compound	space group	method	theoretical band gap Eg [eV]	measured
GeSe2	Fdd2	HSE	2.53	GeSe2 (P21/c): band gap 2.74 eV (at an unstated temperature)